r2SCAN meta-GGA run on NbMoN2 in Imm2, orthorhombic finished: lowest q = 0 optical phonon frequency ν_opt (minus sign if imaginary) = 217.9 1/cm
PET-OMat-S (machine-learned potential) run on TiRuPtSi2 in I-4m2, tetragonal finished: lowest q = 0 optical phonon frequency ν_opt (minus sign if imaginary) = 68.45 1/cm
PET-OMAD-S (machine-learned potential) run on Pb2SnSTe2 in P-3m1, trigonal finished: lowest q = 0 optical phonon frequency ν_opt (minus sign if imaginary) = 41.06 1/cm
DFT (PBEsol) run on B2AsSb in P-4m2, tetragonal, -2.25% biaxial strain in the (001) plane finished: lowest q = 0 optical phonon frequency ν_opt (minus sign if imaginary) = 151.9 1/cm, average κ_L at 300 K = 317.5 W/(m·K), lattice thermal conductivity κ_⊥ (normal to c) at 300 K = 365.4 W/(m·K), lattice thermal conductivity parallel to c (300 K) = 221.6 W/(m·K), average lattice thermal conductivity of the isotopically pure crystal at 300 K = 403.4 W/(m·K)
CHGNet 0.3.0 (machine-learned potential) run on CoSn in P63/mmc, hexagonal finished: lowest q = 0 optical phonon frequency ν_opt (minus sign if imaginary) = 87.18 1/cm
SevenNet-l3i5 (machine-learned potential) run on Zr6BiSb in P-6m2, hexagonal finished: lowest q = 0 optical phonon frequency ν_opt (minus sign if imaginary) = 27.82 1/cm
RPBE run on layered LiCoO2 in R-3m, rhombohedral, -0.75% biaxial strain in the (0001) plane finished: lowest q = 0 optical phonon frequency ν_opt (minus sign if imaginary) = 246.4 1/cm
PBE+D3(BJ) run on 1T-SnSe2 in P-3m1, +1.5% uniaxial strain along [11-20], other dimensions held finished: lowest q = 0 optical phonon frequency ν_opt (minus sign if imaginary) = 121.8 1/cm
DFT (PBEsol) run on HfZr2CN2 in P3m1, trigonal finished: lowest q = 0 optical phonon frequency ν_opt (minus sign if imaginary) = 125.6 1/cm, basal-plane resistivity due to electron-phonon scattering at 300 K = 13.70 uOhm cm, 300 K lattice-scattering resistivity along c = 13.72 uOhm cm, λ_ep = 0.585, electronic mean free path ℓ at 300 K = 6.834 nm
optB88-vdW run on WC-type NbN finished: lowest q = 0 optical phonon frequency ν_opt (minus sign if imaginary) = 501.1 1/cm
DFT (PBEsol) run on HfAl2 in P6/mmm, hexagonal finished: lowest q = 0 optical phonon frequency ν_opt (minus sign if imaginary) = 144.1 1/cm
DFT (PBEsol) run on CsCl-type PdCu, -1.2% biaxial strain in the (001) plane finished: lowest q = 0 optical phonon frequency ν_opt (minus sign if imaginary) = 221.1 1/cm, basal-plane resistivity due to electron-phonon scattering at 300 K = 4.442 uOhm cm, 300 K lattice-scattering resistivity along c = 4.586 uOhm cm, λ_ep = 0.116, electronic mean free path ℓ at 300 K = 27.33 nm; vs measured: unstrained PdCu (Pm-3m): resistivity 5.48 μΩ cm (polycrystal, 295 K, resistometry)